DFT results

compound & space group & case & measured & method & volume [Å3/atom] \\
\hline
Hf$_3$GeO$_8$ & #71 & - & - & DFT (PBEsol) & 11.6 \\
SrMn$_2$Sb$_2$ & #109 & - & - & HSE06 hybrid DFT & 29.1 \\
Li$_9$Sr$_2$Ga$_8$ & #166 & - & - & r2SCAN meta-GGA & 17.8 \\
SrIr2 & Fd-3m & - & - & PET-OMat-S (machine-learned potential) & 19.4 \\
colquiriite-type LiSrGaF6 & P-31c & - & - & DFT (PBE) & 13.8 \\
Ruddlesden-Popper Sr2TiO4 & I4/mmm & - & volume 13.58 Å³/atom (diffraction) & PET-MAD-S 1.6 (machine-learned potential) & 13.6 \\
YThP2 & P4/mmm & - & - & DFT (PBEsol) & 23.4 \\
CePdSi3 & I4mm & - & - & r2SCAN meta-GGA & 17.9 \\
NaBeN & #64 & - & - & r2SCAN meta-GGA & 10.8 \\
Na & Im-3m & -1% biaxial strain in the (110) plane & unstrained Na (Im-3m): volume 39.49 Å³/atom (293 K, diffraction) & PET-MAD-S 1.6 (machine-learned potential) & 37.1 \\
rock salt TiC & #225 & - & volume 10.13 Å³/atom (diffraction) & PET-OMat-S (machine-learned potential) & 10.2 \\
VAlN2 & P-4m2 & - & - & MACE-MPA-0 (machine-learned potential) & 11.0 \\
CuPt & P-6m2 & - & - & DFT (PBE) & 14.1 \\
CsSrI3 & Imma & no spin & - & r2SCAN+U & 51.4 \\
Li$_2$PdAu & #225 & - & - & r2SCAN meta-GGA & 13.6 \\
CdSnS$_2$ & #187 & - & - & PET-MAD-S 1.6 (machine-learned potential) & 26.7 \\